* hexagonal Mn₆LaAs₄ (space group No. 187): r2SCAN net spin moment 0.07 μ_B/atom
* monoclinic Sc₅YN₆ (space group No. 12), free holes: HSE06+SOC maximum power factor divided by relaxation time at 300 K 9.3 ×10¹⁰ W/(m K² s), maximum power factor divided by relaxation time at 600 K 27 ×10¹⁰ W/(m K² s), maximum power factor divided by relaxation time at 900 K 50 ×10¹⁰ W/(m K² s)
* rhombohedral WMn₃O₆ (space group No. 148), V_W⁰ defect (site 2 of 2), 40-site supercell: r2SCAN+rVV10 (remark: not the ground state) total spin moment per cell 54 μ_B, largest atomic spin magnetic moment 4.152 μ_B
* orthorhombic Ba₂Sb₂O₅ (space group No. 62): r2SCAN volume 20.9 Å³ per atom
* monoclinic C₆H₄N₂O₂S (space group No. 14): r2SCAN+rVV10 valence-band separation Ev1 − Ev2 0.00 eV
* monoclinic GaNi₂As (space group No. 14): r2SCAN average net Bader charge per Ni atom -0.10 e, average net Bader charge per Ga atom 0.39 e, average net Bader charge per As atom -0.20 e
* rock salt indium nitride (space group No. 225), under biaxial strain of -0.8% in the (110) plane: r2SCAN lowest Γ-point phonon frequency excluding acoustic modes (imaginary reported as negative) 285.2 cm^-1
* triclinic C₁₁H₁₁NO₅Zn (space group No. 2): r2SCAN+rVV10 modulus of rigidity (G) 7.9 GPa, modulus of elasticity 20.6 GPa, Poisson's ratio ν 0.30, density 1.76 g/cc, hydrostatic bulk modulus 12.5 GPa, universal elastic anisotropy index 19
* orthorhombic palladium disulfide (space group No. 61): HSE06 theoretical smallest valence-to-conduction band separation at the same k-point 1.73 eV, theoretical band-gap energy (incl. SOC) 0.86 eV; vs measured: band gap = 0.7 eV
* orthorhombic In₄Ag₄Ba₃ (space group No. 71): r2SCAN average net Bader charge per Ba atom 1.26 e, average net Bader charge per Ag atom -0.73 e, average net Bader charge per In atom -0.21 e
* monoclinic C₁₂H₁₆Cl₄CuN₂ (space group No. 15): r2SCAN+rVV10 carbon 2p occupation number per atom 2.8, occupied C 2p band center relative to the valence band maximum -5.16 eV, chlorine 3p occupation number per atom 5.6, occupied Cl 3p band center relative to the valence band maximum -1.57 eV
* tetragonal ReFeBa₂O₆ (space group No. 139): r2SCAN+U barium 5p occupation number per atom 5.9, EF-referenced center of mass of the occupied Ba 5p partial DOS -12.72 eV, iron 3d occupation number per atom 6.1, EF-referenced center of mass of the occupied Fe 3d partial DOS -4.43 eV, rhenium 5d occupation number per atom 4.0, EF-referenced center of mass of the occupied Re 5d partial DOS -6.14 eV
* ZrTc2 (space group P63/mmc), (10-11) surface: r2SCAN vacuum work function 3.46 eV
* trigonal Ni₄PdCo (space group No. 156), +1.2% [112̄0] uniaxial strain: r2SCAN net spin moment 0.86 μ_B/atom
* monoclinic Ni₅Ca₆O₁₅ (space group No. 4): HSE06 ion-clamped dielectric constant 5.19, refractive index n 2.28, birefringence 0.589, below-gap reflectance 0.152, αel 41.2 Å³ per formula unit
* β-SrGeP₂O₈, electrons as charge carriers: HSE06+SOC maximum power factor divided by relaxation time at 300 K 6.5 ×10¹⁰ W/(m K² s), maximum power factor divided by relaxation time at 600 K 20 ×10¹⁰ W/(m K² s), maximum power factor divided by relaxation time at 900 K 33 ×10¹⁰ W/(m K² s)
* tetragonal Bi₃InAg₄Sr₂ (space group No. 115): r2SCAN+rVV10 density 8.33 g/cc
* rhombohedral ZrAl₂BaO₆ (space group No. 148): r2SCAN electron effective mass m* 0.63 m_e
* rhombohedral Co₉Nb₂Ta (space group No. 166): r2SCAN magnetisation μ0M 0.45 T, spin polarization P at the Fermi energy -90 %
* cubic AlV₂Ti (space group No. 216): r2SCAN average QTAIM atomic volume of Ti 12.2 Å^3, average QTAIM atomic volume of V 15.3 Å^3, average QTAIM atomic volume of Al 17.9 Å^3
* tetragonal Bi₂InMg (space group No. 123): r2SCAN+rVV10 resistivity × MFP, worst axis 14.0 ×10⁻¹⁶ Ω m²
* tetragonal cupric oxide (CuO) (space group No. 131), (201) slab, outermost layer O, subsurface Cu, from the bulk band edges: r2SCAN surface ionization potential 5.92 eV; vs measured: CuO (C2/c): surface ionisation energy = 5.34 eV (photoemission threshold)
* monoclinic Cd₂MgTe₃ (space group No. 9), free holes: HSE06+SOC maximum power factor divided by relaxation time at 300 K 6.6 ×10¹⁰ W/(m K² s), maximum power factor divided by relaxation time at 600 K 18 ×10¹⁰ W/(m K² s), maximum power factor divided by relaxation time at 900 K 31 ×10¹⁰ W/(m K² s)
* monoclinic Ga₃Rh₂Zr₂ (space group No. 12): r2SCAN real part of the dielectric function at 633 nm -0.55, absorptive part ε2 of the complex permittivity for 633 nm light 18